Simulation summary

Experimentally, C6H4Br2S (P21/c) at ambient pressure has a volume of 14.62 Å³/atom (173 K, diffraction). When monoclinic C6H4Br2S (No. 14) (1 GPa) is calculated with r²SCAN+D3(BJ), the mean atomic volume is 13 Å³/atom.